Simulation summary

Calculations on TaNb$_2$Co$_8$Al (R3m, rhombohedral) ((11-20)-layered antiferromagnetic order) with GGA-PBEsol (remark: doubtful) yield a largest on-site spin moment of 0.021 μ_B.
With HSE, we obtain for RuNa$_{2}$F$_{6}$ (P$\bar{3}$1m) a largest on-site spin moment of 1.664 μ_B.
Calculations on PdFeCl$_4$ (I-4, tetragonal) (parallel magnetic moments) with GGA-PBEsol yield a largest on-site spin moment of 3.442 μ_B.
With HSE, we obtain for Cd4FeOSe4 (I-4) a largest on-site spin moment of 3.553 μ_B.
Calculations on Cs$_2$NaMnH$_6$ (P-3m1, trigonal) (parallel magnetic moments) with GGA-PBEsol yield a largest on-site spin moment of 2.070 μ_B.
With PBE0, we obtain for BaFeSeO6 (C2) (spins up-up-down-down) a largest on-site spin moment of 1.884 μ_B and a ΔE vs. the FM-start solution of 6.740 meV per Fe atom.
With r²SCAN0, we obtain for LiCrS2 (P-3m1) (remark: not the ground state) a largest on-site spin moment of 3.091 μ_B. As measured, it has an ordered moment of 2.26 μB (powder, for Cr, neutron diffraction).
Calculations on MnBeSe2 (P-4m2) (spins up-up-down) with GGA-PBEsol yield a largest on-site spin moment of 4.136 μ_B and an E − E(FM start) of -175.2 meV per Mn atom.
Calculations on neutral Fe$_\text{Co}$ (next to 4 Co, 2 Fe, 2 Mn and 4 Ni) in MnFe$_2$Co$_3$Ni$_6$ (P2/m, monoclinic) (24-atom supercell) with HSE yield a largest on-site spin moment of 3.713 μ_B.
With r²SCAN, we obtain for K$_2$NiBr$_4$ (I4/mmm, tetragonal) a largest on-site spin moment of 1.613 μ_B.
With r²SCAN+D4, we obtain for AgCuAsO$_4$ (I-4, tetragonal) a largest on-site spin moment of 0.638 μ_B.
With r²SCAN, we obtain for SrCoPdO$_6$ (P-31m, trigonal) (under uniaxial strain of +1% in the [0001] direction) a largest on-site spin moment of 1.136 μ_B and an applied uniaxial stress (σ > 0 for tension) of 0.867 GPa.
Calculations on SrMoF6 (C2/m) with r²SCAN (remark: doubtful: it relaxed to a cell whose proportions differ from the given one's by over 8%) yield a largest on-site spin moment of 1.242 μ_B.
With HSE, we obtain for Mg2VTaN4 (P2/m) a largest on-site spin moment of 1.652 μ_B.
With r²SCAN, we obtain for the (001) surface of MgMnF4 (C2/c) (5.5 Å film) a largest on-site spin moment of 4.413 μ_B.
Calculations on GdVO4 (I41/amd) (+1.5% biaxial strain in the (100) plane, other dimensions held) with HSE yield a largest on-site spin moment of 6.846 μ_B.
Calculations on CsFeF$_4$ (P4/nmm, tetragonal) with SCAN (remark: not the ground state) yield a largest on-site spin moment of 4.303 μ_B.
Calculations on K4Na5Fe3F18 (P-3m1) with PBE+U yield a largest on-site spin moment of 4.430 μ_B.
With r²SCAN, we obtain for Bi$_2$CeLi$_3$ (P$\bar{3}$m1) (under biaxial strain of +1.5% in the (10$\bar{1}$0) plane, other dimensions fixed) a largest on-site spin moment of 1.062 μ_B, an energy relative to the unstrained structure of 3.243 meV atom⁻¹ and an average in-plane stress (tensile positive) of 1.383 GPa.
Calculations on Sn2Cr3S8 (C2/m) with HSE yield a largest on-site spin moment of 2.991 μ_B.
With WC, we obtain for SbVO$_4$(001) surface (P2$_1$/c, monoclinic) (5.2 Å thick film) (remark: not the ground state) a largest on-site spin moment of 0.000 μ_B.
Calculations on Ti$_2$MnTe$_6$ (C2/m, monoclinic) with HISS yield a largest on-site spin moment of 4.215 μ_B.
Calculations on orthorhombic copper germanate with DFT-LDA (remark: not the ground state) yield a largest on-site spin moment of 0.000 μ_B.
Calculations on Na$_2$AuCoO$_4$ (Cm, monoclinic) with OFR2 yield a largest on-site spin moment of 1.560 μ_B.